First-principles data

According to r2SCAN+rVV10, La6 S1 Sb2 Te3 [C2/m] has an incompressibility of 61 GPa.
According to r²SCAN, Ba2 Ge2 Sn1 [Cmmm] has an incompressibility of 38 GPa.
At the r²SCAN level, Ge1 Li2 Pb1 S4 [I-42m] shows an incompressibility of 41 GPa.
According to r²SCAN, Na2Si2O5 (sodium disilicate) [Pbam] has an incompressibility of 50 GPa.
According to MACE-MPA-0 (machine-learned potential), Al6 Rh1 Zn2 [P-62m] has an incompressibility of 87 GPa.
According to r²SCAN, Ba3 Mn2 O5 Sc2 Si2 [I4/mmm] has an incompressibility of 79 GPa.
At the r²SCAN level, Cu1 F6 Ir1 [P-1] shows an incompressibility of 41 GPa.
According to r²SCAN, Ca1 Cd1 Pb1 [P-62m] has an incompressibility of 43 GPa.
At the r²SCAN level, Ba1 O5 Pd1 Y2 [P4/mbm] shows an incompressibility of 146 GPa.
According to r²SCAN, Cr2 V3 W1 [P4/mmm] has an incompressibility of 161 GPa.
According to PET-OMat-S (machine-learned potential), Al4 Ba2 Eu2 Ga3 In1 [I4mm] has an incompressibility of 31 GPa.
At the GGA-PBEsol level, Au3 Ge1 Sb1 [P-1] shows an incompressibility of 89 GPa.
According to r2SCAN+rVV10, Li5 Mg1 Sb1 Te2 [Imm2] has an incompressibility of 30 GPa.
At the r²SCAN level, Co1 Dy1 Ga5 [P4/mmm] shows an incompressibility of 99 GPa.
At the r2SCAN+U level, Mo2 O5 V1 [P-1] shows an incompressibility of 183 GPa.
According to r²SCAN, Au1 Ni2 Sc2 [P4/mbm] has an incompressibility of 123 GPa.
According to r²SCAN, Cd1 Pt2 Sr2 [Immm] has an incompressibility of 69 GPa.
According to r²SCAN, Au2 Ba1 Ge1 S4 [C2221] has an incompressibility of 34 GPa.
According to GGA-PBEsol, Y10CuAu [I4/mmm] has an incompressibility of 49 GPa.
At the r²SCAN level, Hf4Sb2AsP [P-3m1] shows an incompressibility of 124 GPa.
Experiment gives Al2 Mg3 O12 Si3 (Ia-3d) a bulk modulus of 172 GPa (pyrope garnet, powder, 298 K, isothermal, fitted with K0'=1.6, X-ray compression). According to r²SCAN, Al2 Mg3 O12 Si3 [Ia-3d] has an incompressibility of 175 GPa.
According to r²SCAN, PtGaO2 [P63/mmc] has an incompressibility of 220 GPa.
At the r²SCAN level, Al7 Pd2 Zr3 [R-3m] shows an incompressibility of 133 GPa.
As measured, HfTiO4 (columbite-type (alpha-PbO2), disordered cations, Pbcn) has a bulk modulus of 147 GPa (ceramic, 300 K, high-pressure x-ray diffraction). At the r²SCAN level, HfTiO4 (hafnium titanate) [Cmmm] shows an incompressibility of 232 GPa.
According to LDA+U, PdO2 (palladium dioxide) [P-3m1] (remark: doubtful: it relaxed to a cell whose proportions differ from the given one's by over 8%) has an incompressibility of 111 GPa.
At the r²SCAN level, Cd1 La6 Y1 [P-6] shows an incompressibility of 30 GPa.
According to PET-OMat-S (machine-learned potential), La1 Ni1 Rh1 Zn1 [R3m] has an incompressibility of 63 GPa.
Experiment gives Be4Si2O7(OH)2 (Cmc21) a bulk modulus of 72 GPa (bertrandite, high-pressure X-ray diffraction). At the vdW-DF3-opt2 level, bertrandite (Be4Si2O7(OH)2) shows an incompressibility of 72 GPa.
At the PET-OMat-S (machine-learned potential) level, Al2 Pt1 Ti1 [P21/m] shows an incompressibility of 138 GPa.
According to r²SCAN, SmCuGa3 [I4mm] has an incompressibility of 94 GPa.
According to r²SCAN, In1 Mg2 Pd3 [P-3m1] has an incompressibility of 116 GPa.
At the r²SCAN level, Au1 S1 Sc2 [Cmcm] shows an incompressibility of 106 GPa.